- CoGe [Pnma]: r2SCAN meta-GGA bulk/shear modulus ratio 1.50, v_l 5.80 km/s, S-wave velocity V_S 3.45 km/s, average elastic wave velocity v_m 3.82 km/s, Θ_D 482 K, minimum phonon thermal conductivity 1.3 W/m-K; vs measured: CoGe (P213): Debye temperature = 403 K (calorimetric, T^3 term of the low-temperature heat capacity)
- intermetallic Pd3Cu3Al2 [Pmmm]: r2SCAN meta-GGA (remark: metallic, and in good metals electrons carry most of the heat) bulk/shear modulus ratio 2.60, v_l 5.39 km/s, S-wave velocity V_S 2.72 km/s, average elastic wave velocity v_m 3.05 km/s, Θ_D 384 K, minimum phonon thermal conductivity 1.1 W/m-K
- V3Te2Se2 [C2/m]: r2SCAN meta-GGA bulk/shear modulus ratio 1.37, v_l 4.38 km/s, S-wave velocity V_S 2.67 km/s, average elastic wave velocity v_m 2.95 km/s, Θ_D 312 K, minimum phonon thermal conductivity 0.69 W/m-K
- intermetallic Ca5AgZn4 [P4/mmm]: r2SCAN meta-GGA (remark: metallic, and in good metals electrons carry most of the heat) bulk/shear modulus ratio 1.70, v_l 4.16 km/s, S-wave velocity V_S 2.39 km/s, average elastic wave velocity v_m 2.65 km/s, Θ_D 272 K, minimum phonon thermal conductivity 0.59 W/m-K
- Y5Pd2In4 [Pbam]: r2SCAN meta-GGA (remark: metallic, and in good metals electrons carry most of the heat) bulk/shear modulus ratio 1.91, v_l 4.21 km/s, S-wave velocity V_S 2.34 km/s, average elastic wave velocity v_m 2.60 km/s, Θ_D 267 K, minimum phonon thermal conductivity 0.59 W/m-K
- strontium manganese platinum silicide (Sr2MnPt4Si3) [P-4m2]: r2SCAN meta-GGA (remark: metallic, and in good metals electrons carry most of the heat) bulk/shear modulus ratio 3.22, v_l 4.21 km/s, S-wave velocity V_S 1.97 km/s, average elastic wave velocity v_m 2.22 km/s, Θ_D 249 K, minimum phonon thermal conductivity 0.65 W/m-K
- intermetallic Pd8Ag [I4/mmm]: r2SCAN meta-GGA (remark: metallic, and in good metals electrons carry most of the heat) bulk/shear modulus ratio 3.33, v_l 4.54 km/s, S-wave velocity V_S 2.10 km/s, average elastic wave velocity v_m 2.37 km/s, Θ_D 285 K, minimum phonon thermal conductivity 0.79 W/m-K
- intermetallic Ti3Pd2Zn [P4mm]: r2SCAN meta-GGA (remark: metallic, and in good metals electrons carry most of the heat) bulk/shear modulus ratio 3.11, v_l 5.26 km/s, S-wave velocity V_S 2.50 km/s, average elastic wave velocity v_m 2.81 km/s, Θ_D 335 K, minimum phonon thermal conductivity 0.92 W/m-K
- SiO2 [R-3]: r2SCAN meta-GGA bulk/shear modulus ratio 0.88, v_l 3.96 km/s, S-wave velocity V_S 2.66 km/s, average elastic wave velocity v_m 2.91 km/s, Θ_D 331 K, minimum phonon thermal conductivity 0.76 W/m-K; vs measured: SiO2 (C2/c): mean speed of sound = 5.042 km/s (measured elastic constants); SiO2 (amorphous): transverse speed of sound = 3.76 km/s; SiO2 (hexagonal, P3121): Debye temperature = 602 K (from elastic constants, from elastic data); SiO2 (quartz, P3121): longitudinal speed of sound = 6.05 km/s (isotropic average)
- neodymium erbium sulfide (NdEr3S6) [P21/m]: r2SCAN meta-GGA bulk/shear modulus ratio 2.08, v_l 4.67 km/s, S-wave velocity V_S 2.53 km/s, average elastic wave velocity v_m 2.82 km/s, Θ_D 295 K, minimum phonon thermal conductivity 0.67 W/m-K
- BaMo2(P2O7)2 [C2/c]: r2SCAN+U bulk/shear modulus ratio 1.43, v_l 5.44 km/s, S-wave velocity V_S 3.27 km/s, average elastic wave velocity v_m 3.62 km/s, Θ_D 455 K, minimum phonon thermal conductivity 1.2 W/m-K
- barium strontium iron oxide (BaSrFe2O6) [P4/mmm]: r2SCAN+U (remark: metallic, and in good metals electrons carry most of the heat) bulk/shear modulus ratio 1.60, v_l 6.91 km/s, S-wave velocity V_S 4.03 km/s, average elastic wave velocity v_m 4.47 km/s, Θ_D 583 K, minimum phonon thermal conductivity 1.6 W/m-K
- quaternary Heusler MnFeNiGa [F-43m]: r2SCAN meta-GGA (remark: metallic, and in good metals electrons carry most of the heat) bulk/shear modulus ratio 2.16, v_l 5.21 km/s, S-wave velocity V_S 2.79 km/s, average elastic wave velocity v_m 3.11 km/s, Θ_D 403 K, minimum phonon thermal conductivity 1.1 W/m-K
- C7H15NO4 [P21]: r2SCAN+rVV10 bulk/shear modulus ratio 2.36, v_l 4.63 km/s, S-wave velocity V_S 2.41 km/s, average elastic wave velocity v_m 2.69 km/s, Θ_D 412 K, minimum phonon thermal conductivity 1.4 W/m-K
- magnesium beryllium telluride (MgBeTe2) [P-4m2]: r2SCAN+rVV10 bulk/shear modulus ratio 2.22, v_l 4.21 km/s, S-wave velocity V_S 2.23 km/s, average elastic wave velocity v_m 2.49 km/s, Θ_D 246 K, minimum phonon thermal conductivity 0.53 W/m-K
- Sr5Br8Cl2 [P4/n]: r2SCAN+rVV10 bulk/shear modulus ratio 1.96, v_l 3.54 km/s, S-wave velocity V_S 1.95 km/s, average elastic wave velocity v_m 2.18 km/s, Θ_D 208 K, minimum phonon thermal conductivity 0.43 W/m-K